According to r2SCAN, beta-PtO₂ (-4.5% strain along [001], no Poisson relaxation) has a wavenumber of the lowest-lying optical phonon at the Brillouin zone centre (negative if imaginary) of 182.2 1/cm. At the PBEsol level, W₂CoPt intermetallic in Pmm2 shows a wavenumber of the lowest-lying optical phonon at the Brillouin zone centre (negative if imaginary) of 94.49 1/cm, an e-ph coupling constant of 0.251 and an electron MFP at 300 K of 9.123 nm. At the HSE06 level, Nb3Ru in Immm shows a wavenumber of the lowest-lying optical phonon at the Brillouin zone centre (negative if imaginary) of 157.8 1/cm. At the PBEsol level, Ti₃RhPt₂ intermetallic in P4/mmm shows a wavenumber of the lowest-lying optical phonon at the Brillouin zone centre (negative if imaginary) of 65.30 1/cm. According to PET-OMAD-S (machine-learned potential), TaNb₃BiN₃ (tantalum niobium bismuth nitride) in Cm has a wavenumber of the lowest-lying optical phonon at the Brillouin zone centre (negative if imaginary) of 54.61 1/cm. According to PET-OMat-S (machine-learned potential), CoAg₃C₆P₆ in P3̄1m (remark: doubtful: it relaxed to a cell whose proportions differ from the given one's by over 8%) has a wavenumber of the lowest-lying optical phonon at the Brillouin zone centre (negative if imaginary) of -59.75 1/cm. At the vdW-DF2 level, W₂GeC in P6₃/mmc shows a wavenumber of the lowest-lying optical phonon at the Brillouin zone centre (negative if imaginary) of 50.40 1/cm. At the r²SCAN+D3(BJ) level, Bi2S2Se in R-3m shows a wavenumber of the lowest-lying optical phonon at the Brillouin zone centre (negative if imaginary) of 42.42 1/cm, a Tr(κL)/3 at 300 K of 2.353 W/mK, a lattice thermal conductivity perpendicular to the c axis at 300 K of 3.134 W/mK, a c-axis component of the lattice thermal conductivity tensor at 300 K of 0.789 W/mK and an average lattice thermal conductivity of the isotopically pure crystal at 300 K of 2.359 W/mK. When Bi2S2Se (Pnma) is measured, the thermal conductivity is 0.72 W/(m K) (polycrystal, 98% dense, 295 K, less the electrons' part, laser flash) and the thermal conductivity is 0.87 W/(m K) (polycrystal, 99% dense, 295 K, less the electrons' part, laser flash).